Computed values

crystal, symmetry, system, functional, remark, result, experiment
PtSSe/ZrSeS heterobilayer, -, -, r²SCAN+rVV10 with HSE06 band edges, -, electron barrier from ZrSeS into PtSSe 0.928 eV, -
"amorphous silicon boron oxynitride (B/(Si+B) = 0.09, N/(N+O) = 0.71)", -, -, r²SCAN+rVV10, a learned potential made the glass, v_L 9.26 km s⁻¹; shear sound velocity 5.35 km s⁻¹, -
NbPtSi₂, "P4/nmm, No. 129", -, optB86b-vdW, doubtful: it includes the strain energy of another functional's geometry, enthalpy of formation -0.50 eV/atom, -
La₂Ga₂Sn, "P4/mbm, No. 127", -, DFT-r2SCAN, -, ρ × λ (worst axis) 50.9 ×10⁻¹⁶ Ω m², -
wurtzite CdSe, P63mc, on the r2SCAN+D4 structure, DFT-r2SCAN, -, electronic part of the relative permittivity (ε_el) 6.37, "electronic permittivity 6.1 (wurtzite, averaged)"
2H-aluminum nitride, -, complex formed by an interstitial H atom and an Y dopant on an Al site, DFT-HSE06, shallow levels aren't counted, upper limit of the stable charge-state range 1 e; q_min (most negative stable charge) -1 e, -
ZnAlON, "Pmc2₁, No. 26", -, DFT-r2SCAN, -, electron m* (∥ c) 0.25 m0; m_e*[010] 0.28 m0; electron effective mass m_e* along the a direction 0.33 m0, -
Na₃Li₂AgCl₆, "C2/m, No. 12", -, r²SCAN shifted to the HSE06 gap, -, refractive index in the long-wavelength limit 1.68; electronic part of the relative permittivity (ε_el) 2.83; index of refraction at 589 nm 1.70; long-wavelength Δn 0.008; birefringence at 589 nm 0.009; ν_d 47, -
Na₂InAlS₄, "I4̄, No. 82", -, r²SCAN+rVV10, -, E_above_hull 36 meV/atom; energy of cohesion 3.85 eV/atom; density ρ 2.75 g/cm^3, -
NaHf₄TiCo₅Sb₄Te₂, "P3m1, No. 156", -, DFT-r2SCAN, -, magnetization M 0.00 μ_B/atom, -
LiSr2ReO6, I4/m, electrons, HSE06 with spin–orbit coupling, -, absolute Seebeck coefficient S(T = 600 K) at doping level N = 1e+18 cm⁻³ -707 μV/K; absolute Seebeck coefficient S(T = 600 K) at doping level N = 1e+19 cm⁻³ -509 μV/K; absolute Seebeck coefficient S(T = 600 K) at doping level N = 1e+20 cm⁻³ -314 μV/K; absolute Seebeck coefficient S(T = 600 K) at doping level N = 1e+21 cm⁻³ -142 μV/K, -
K₃GaTe₃, "P2₁/c, No. 14", -, r²SCAN+rVV10, -, average volume of potassium atoms by Bader partitioning 23.8 Å3; average volume of gallium atoms by Bader partitioning 17.5 Å3; average volume of tellurium atoms by Bader partitioning 56.2 Å3, -
sodium nickel carbonophosphate, "P2₁/m, No. 11", calculated at 300 K, r²SCAN+U, -, lattice thermal conductivity (k_L) 2.0 W/(m K); lattice thermal conductivity κ_L for 100 nm grains 1.8 W/(m K); volumetric heat capacity at constant volume 2.54 MJ/(m³ K), -
CuCdF₄, "I4/mcm, No. 140", -, r²SCAN and HSE06, -, "strongest infrared line wavenumber 457 cm⁻¹; intensity of the strongest infrared line 326 km/mol; total infrared intensity 1219 km/mol; ω_LO,max 557 cm⁻¹", -
beta-RbNdMo₂O₈, -, Rb antisite on the Nd site, r²SCAN with HSE06 band edges, -, zero-phonon transition energy for electron capture by the q = -1 defect 2.76 eV; reorganization energy for electron capture by the q = -1 defect 1.52 eV; mean energy of the phonons coupled to electron capture by a center of charge -1 59 meV; classical activation energy for non-radiative electron capture by a centre of charge -1 0.25 eV; peak emission energy E_em for electron capture at charge -1 (if radiative) 1.24 eV; emission FWHM at 300 K for electron capture in charge state -1 0.78 eV, -
KLiPbO₂, "C2/m, No. 12", -, r²SCAN+rVV10 shifted to the HSE06 gap, -, "n(589 nm) nearly ⊥ bc 2.01; n at 589 nm along the indicatrix axis 9° from the crystallographic c axis 2.07; n (E ∥ b, λ = 589 nm) 2.17", -
PrPdCd, "P6̄2m, No. 189", -, DFT-r2SCAN, -, density of states at the Fermi energy 0.68 per eV per atom, -
TiTa5Mo6, Immm, -, DFT-r2SCAN, -, small-sphere absorption in water over the 400–700 nm range 14 μm²/μm³; small-sphere absorption in water over the 700–1350 nm range 4.1 μm²/μm³, -
Sr5P4, Cmce, at 600 K, r²SCAN+rVV10, -, median mean free path of heat-carrying phonons 16 nm; κ-weighted median phonon speed 2.6 km s⁻¹; median phonon lifetime (heat-carrying modes) 6.0 ps, -
Y₃Au₅, "P6̄2m, No. 189", -, DFT-r2SCAN, -, n(Y 4d) per atom summed over filled states 2.1; occupied Y 4d band center relative to the Fermi level -2.95 eV; n(Au 5d) per atom summed over filled states 9.6; occupied Au 5d band center relative to the Fermi level -5.05 eV, -
Ni₆RuGa, "Fmmm, No. 69", -, DFT-r2SCAN, -, "ħω_p 3.93 eV; root-mean-square Fermi velocity 2.79 ×10⁵ m/s; electrical resistivity times electron MFP 11.2 ×10⁻¹⁶ Ω m²; ω_p,min 3.52 eV; maximum plasma frequency 4.21 eV; product of resistivity and electron mean free path along the most favourable axis 9.21 ×10⁻¹⁶ Ω m²", -
gahnite (zinc aluminate), -, "Pt dopant on a Zn site, substitution level 1/4", DFT-HSE06, -, a-axis lattice constant 8.153 Å; average distance from the impurity site to the 4 nearest atoms 2.082 Å; lattice volume change on a per-atom basis 2.697 %, -
Ca₂IrNi, "R3m, No. 160", -, HSEsol, -, calculated VBM–CBM gap 0.00 eV, -
Sc₄AsO₂, "Cccm, No. 66", -, DFT-r2SCAN, -, avg. Bader charge (Sc) 1.33 e; avg. Bader charge (As) -2.21 e; avg. Bader charge (O) -1.45 e, -
MnGaAlSe₄, "I4̄, No. 82", -, r²SCAN+rVV10 and HSE06, -, electronic part of the relative permittivity (ε_el) 5.75; ionic part of the relative permittivity 2.57; optical refractive index 2.40; birefringence magnitude 0.027; electronic zero-frequency reflectivity R(0) 0.169; high-frequency polarizability α_∞ 25.3 Å³ per formula unit, -
Sc₂Se, "Pnma, No. 62", -, DFT-r2SCAN, -, density ρ 4.55 g/cm^3, -
C10H10Br2HgN6O2, P-1, -, r²SCAN+rVV10, -, energy separation between the two highest valence bands 0.42 eV, -
KZnB₃O₆, "P1̄, No. 2", -, DFT-r2SCAN, -, second-order elastic constant C44 27.8 GPa; second-order elastic constant C55 52.5 GPa; second-order elastic constant C66 36.9 GPa; second-order elastic constant C14 13.2 GPa; second-order elastic constant C15 34.4 GPa; second-order elastic constant C16 25.0 GPa, -
LiCeCl5, C2/c, -, r²SCAN+rVV10 shifted to the HSE06 gap, -, "index of refraction at 589 nm along a principal axis tilted 57° from a 1.86; n (E ∥ b, λ = 589 nm) 1.96; n at 589 nm along the indicatrix axis 29° from the crystallographic c axis 1.98", -
Ga2PSb, P3m1, P3m1 order with 50% unlike pairs, DFT-PBEsol, -, V/N 24.2 Å³/atom, -
Na₂SrMnI₆, "R3, No. 146", -, r²SCAN+U+rVV10, -, magnetization M 0.00 μ_B/atom, -
tetragonal barium molybdate, -, -, DFT-r2SCAN, -, enthalpy of formation -2.76 eV/atom, "formation enthalpy -1548 kJ/mol (scheelite, tetragonal, powder, 298.15 K, solution calorimetry)"